α-BBO (BaB2O4): theory against experiment

Volume: calculated: DFT (r2SCAN) 14.23 Å³/atom; r2SCAN+rVV10 13.85 Å³/atom | lab: 14.01 Å³/atom (298 K, diffraction)